Within r2SCAN, cubic Co₂₄Pt₅ (I4̄3m) is found to have a μ_0M_s of 1.61 T and a spin polarization at E_F of -71 %. Within r²SCAN+U+rVV10, KCu2MoCl8 (P-1) is found to have a μ_0M_s of 0.039 T. Within r2SCAN, TiNi2Ru (P4/mmm) is found to have a μ_0M_s of 0.29 T and a spin polarization at E_F of -30 %. tetragonal Pd₈Pt (I4/mmm) was studied in r2SCAN, where its μ_0M_s equals 0.29 T and its spin polarization at E_F equals -54 %. tetragonal Hf₅Co₄Ru (P4/mmm) was studied in r2SCAN, where its μ_0M_s equals 0.29 T and its spin polarization at E_F equals 59 %. monoclinic Rb₃Sr(PO₄)₂ (C2/m) was studied in r2SCAN, where its μ_0M_s equals 0.049 T. tetragonal MoNi₁₂Al₃ (P4/mmm) was studied in r2SCAN, where its μ_0M_s equals 0.077 T and its spin polarization at E_F equals -47 %. Within r2SCAN, monoclinic Na₂Cr₂VSe₆ (C2/m) is found to have a μ_0M_s of 0.34 T and a spin polarization at E_F of 83 %. Within r2SCAN, monoclinic Ba₃Pd₂₀O₄₀ (Cm) is found to have a μ_0M_s of 0.089 T and a spin polarization at E_F of 89 %. rhombohedral GdSc₃(BO₃)₄ (R32) was studied in r2SCAN, where its μ_0M_s equals 0.38 T. In the lab, Eu2SiO4 (Pnma) shows a saturation moment per atom of 1.86 μB (orthorhombic, single crystal, 0 K). orthorhombic Eu₂SiO₄ (Pnma) was studied in r2SCAN, where its μ_0M_s equals 1.70 T and its energetic preference for ferromagnetism over the lowest-lying alternative ordering equals 6 meV per magnetic atom. orthorhombic Co₆Ni₅Pt (Immm) was studied in r2SCAN, where its μ_0M_s equals 1.34 T and its spin polarization at E_F equals -56 %. beta-Mn2V2O7 (C2/m) was studied in r²SCAN+U, where its μ_0M_s equals 0.83 T. Ba3Ce2(CO3)5F2 (C2/m) was studied in r²SCAN+U, where its μ_0M_s equals 0.065 T. Within r2SCAN, tetragonal VFe₆Sn (P4/mmm) is found to have a μ_0M_s of 1.47 T and a spin polarization at E_F of -44 %. triclinic KPtS₂O₉ (P1̄) was studied in r2SCAN, where its μ_0M_s equals 0.025 T and its spin polarization at E_F equals 84 %. Within r2SCAN, V7Al (R-3m) is found to have a μ_0M_s of 0.071 T and a spin polarization at E_F of -10 %. monoclinic YbIrF₇ (P2₁) was studied in r2SCAN, where its μ_0M_s equals 0.19 T. Within r2SCAN, Li3Ce2MnSe6 (C2/m) is found to have a μ_0M_s of 0.25 T and a spin polarization at E_F of 100 %. orthorhombic FeF₄ (Fdd2) was studied in r²SCAN+U, where its μ_0M_s equals 0.00 T and its energetic preference for ferromagnetism over the lowest-lying alternative ordering equals -10 meV per magnetic atom. Within r2SCAN, orthorhombic NiPd₅Zn₂ (Pbam) is found to have a μ_0M_s of 0.17 T and a spin polarization at E_F of -40 %. triclinic C₃₂H₂₄N₂O₁₄Rh₂ (P1̄) was studied in r²SCAN+rVV10, where its μ_0M_s equals 0.088 T. Within r2SCAN, rhombohedral Am₆VO₁₂ (R3̄) is found to have a μ_0M_s of 1.52 T and a spin polarization at E_F of 100 %. tetragonal Fe₄Pt (I4/m) was studied in r2SCAN, where its μ_0M_s equals 2.20 T and its spin polarization at E_F equals -55 %. orthorhombic FeCo₄Pt₅ (Pmmm) was studied in r2SCAN, where its μ_0M_s equals 1.16 T and its spin polarization at E_F equals -55 %. Within r2SCAN, rhombohedral Li₆CdF₁₂ (R3̄) is found to have a μ_0M_s of 0.23 T and a spin polarization at E_F of -100 %. Within r2SCAN, tetragonal Zr₂CoRu₅B₂ (P4/mbm) is found to have a μ_0M_s of 0.27 T and a spin polarization at E_F of 14 %. Within r²SCAN+rVV10, hexagonal Y₇P₃ (P6₃mc) is found to have a μ_0M_s of 0.051 T and a spin polarization at E_F of -31 %. Within r2SCAN, orthorhombic NaCuMnSe₂S (Cmcm) is found to have a μ_0M_s of 0.31 T and a spin polarization at E_F of 66 %. Experimentally, MnCoRhGe (F-43m) has a saturation moment per atom of 1.225 μB (LiMgPdSn-type (Y-type) cubic Heusler, 5 K, vibrating sample magnetometry up to 50 kOe). Within r2SCAN, MnCoRhGe (F-43m) is found to have a μ_0M_s of 1.15 T and a spin polarization at E_F of 73 %. cubic ordered Sr₀.₅Ca₀.₅Ni₂ (F4̄3m) was studied in r2SCAN, where its μ_0M_s equals 0.080 T and its spin polarization at E_F equals -9 %. Within r²SCAN+rVV10, cubic Cs₂NaGdBr₆ (Fm3̄m) is found to have a μ_0M_s of 0.23 T.